According to lab measurements, W6Co7 (W6Fe7 type (D8_5), R-3m, hexagonal axes, 39 atoms per cell, Co-rich limit of homogeneity range, X-ray diffraction) has a unit cell volume of 495.1 Å³.

According to lab measurements, U(SiPt)2 (P4/nmm, 10 atoms per cell, 295 K, laboratory X-ray powder diffraction) has a unit cell volume of 170.8 Å³.

In the laboratory, RbY3F10 (P63mc, 56 atoms per cell, 293 K, diffraction) shows a unit cell volume of 778.9 Å³.

According to lab measurements, PdF2 (Pa-3, Z = 4, diffraction) has a unit cell volume of 151.3 Å³.